When electrons in CaAgP (space group P-62m) is calculated with HSE06 + SOC, the Seebeck coefficient S at T = 300 K and doping concentration 1e+18 cm⁻³ is -160 μV K⁻¹ and the Seebeck coefficient S at T = 300 K and doping concentration 1e+19 cm⁻³ is -54 μV K⁻¹.
As measured, AgI (P63mc) has a band gap of 2.8 eV. When tetragonal AgI (space group #129) is calculated with r2SCAN+rVV10, the calculated direct band gap with SOC is 1.46 eV.
We ran r2SCAN on hexagonal Ni$_3$Cu$_3$Mo$_2$ (space group #187) and found that its E$_{form}$ is 0.23 eV/atom.
We ran HSE06 + SOC on CdGa4Sb4S (space group R3m) and found that its 300 K conductivity-to-relaxation-time ratio (undoped) is 1.5e-05 ×10¹⁸ per Ω m s, its 600 K conductivity-to-relaxation-time ratio (undoped) is 0.0081 ×10¹⁸ per Ω m s and its 900 K conductivity-to-relaxation-time ratio (undoped) is 0.083 ×10¹⁸ per Ω m s.
We ran r2SCAN on Ca2NiSn6 (space group Amm2) and found that its electric field gradient V$_{zz}$ at Ni is -3.03 ×10²¹ V/m², its η$_Q$(Ni) is 0.20, its abs(C$_Q$) for Ni is 11.9 MHz and its Ni NQR frequency ν$_{NQR}$ (highest line) is 5.97 MHz.
When Fe5Pd (space group P2/m) is calculated with PBEsol, the calculated E$_g$ is 0.00 eV.
We ran rVV10 on monoclinic C$_{18}$H$_{10}$Cl$_2$Sb$_2$ (space group #14) and found that its E$_{form}$ is 0.03 eV/atom.
When tetragonal CuAuSrSi$_2$ (space group #119) is calculated with HSE06, the E$_{form}$ is -0.41 eV/atom.
We ran r2SCAN+rVV10 shifted to the HSE06 gap on orthorhombic HgO$_2$ (space group #61) and found that its calculated absorption threshold measured from the band-gap energy is 0.44 eV, its lowest photon energy with direct absorption coefficient α$_{dir}$ ≥ 10 μm⁻¹ is 2.77 eV, its direct optical absorption coefficient α at λ = 589 nm is 0.00 per μm and its theoretical maximum power conversion efficiency of a 0.5 μm thick solar cell from direct absorption is 13.2 %.
We ran PBEsol on the (11-20) surface of Cd2ZnSSe2 (space group P3m1) (10.3 Å film) and found that its surface energy is 0.36 J/m².
When triclinic CrO$_5$Se (space group #2) is calculated with r2SCAN, the number of electrons in occupied 3d states per Cr atom is 4.0, the mean energy of the filled chromium 3d states measured from the valence band edge is -3.53 eV, the number of electrons in occupied 4p states per Se atom is 1.4, the mean energy of the filled selenium 4p states measured from the valence band edge is -7.31 eV, the number of electrons in occupied 2p states per O atom is 4.8 and the mean energy of the filled oxygen 2p states measured from the valence band edge is -4.04 eV.
Experiment gives TiLaO3 (Pm-3m) a volume of 12.05 Å³/atom (diffraction). We ran r2SCAN+U on cubic TiLaO$_3$ (space group #221) and found that its atomic volume is 12.3 Å³ per atom.
When orthorhombic Fe$_2$AgOF$_5$ (space group #51) is calculated with r2SCAN+U, the calculated E$_g$ is 1.98 eV.
When an As-on-P antisite defect in monoclinic Zn$_2$Si$_2$As$_3$P (space group #5) (at the chemical potential limit most favorable to the defect) is calculated with r2SCAN with HSE06 band edges, the charge-state 0 formation energy (E$_F$ at the VB maximum) is -0.01 eV.
When a missing Ba atom in rhombohedral ZnBa$_2$TeO$_6$ (space group #166) (on the 6c site with fractional coordinates (0, 0, 0.28)) is calculated with r2SCAN with HSE06 band edges (remark: The perfect crystal gains by a distortion that a defect or a carrier set off in another calculation, so it is probably unstable at 0 K, and these numbers are for the undistorted form), the double acceptor level (-/2-) above E$_v$ is 1.01 eV and the double acceptor level (-/2-) below E$_c$ is 2.83 eV.
We ran r2SCAN on the monoclinic V$_4$SnO$_{12}$ (100) surface (space group #5) (terminated by 2 O (out of 3 O), with O, O, V, V, O (out of 3 O) and O beneath, from the bulk band edges) and found that its surface ionization potential (IP) is 9.64 eV.
When monoclinic NiZrHfS$_4$ (space group #8) is calculated with r2SCAN+rVV10, the E$_{form}$ is -1.63 eV/atom.
When monoclinic Al$_3$Ru$_2$La$_2$ (space group #12) is calculated with r2SCAN, the Ru–Al nearest-neighbor distance is 2.55 angstrom and the La–Ru nearest-neighbor distance is 2.88 angstrom.
When a-Co$_{55}$W$_{15}$B$_{30}$ (at.%) is calculated with r2SCAN (remark: a learned potential made the glass; this method failed its lab check), the κ$_{ph}$ at 300 K is 0.67 W/(m K).
We ran r2SCAN on HfZrIr2Sb2 (space group Pm) and found that its m*$_h$,b is 0.52 m_0, its hole mass 7° off the c-axis is 0.56 m_0 and its hole effective mass at 7 degrees from the direction perpendicular to the bc plane is 0.59 m_0.
We ran r2SCAN+rVV10 on a TiAl(110)/Cu$_2$ZnSnSe$_4$(100) stack and found that its shortest distance across the interface is 2.46 angstrom and its interfacial dipole energy is -0.35 eV.
We ran r2SCAN+rVV10 with HSE06 band edges on Cmme Pb2OClF(111) on Fd-3m Si(110), fit 2 and found that its valence band step from Si to Pb$_2$OClF is -1.99 eV and its conduction band step from Si to Pb$_2$OClF is 0.231 eV.
When SrYAuTe3 (space group Pnma) is calculated with r2SCAN+rVV10 shifted to the HSE06 gap, the refractive index in the long-wavelength limit is 2.99, the electronic dielectric constant is 8.95, the index of refraction n for 589 nm light is 3.53, the double refraction at long wavelengths is 0.034, the refractive-index anisotropy at 589 nm is 0.191 and the lowest photon energy with direct absorption coefficient α$_{dir}$ ≥ 1 μm⁻¹ is 1.40 eV.
When conduction electrons in tetragonal Sn$_2$CdMgAs$_4$ (space group #82) is calculated with HSE06 + SOC, the Seebeck coefficient S at T = 900 K and doping concentration 1e+18 cm⁻³ is -303 μV K⁻¹ and the Seebeck coefficient S at T = 900 K and doping concentration 1e+19 cm⁻³ is -139 μV K⁻¹.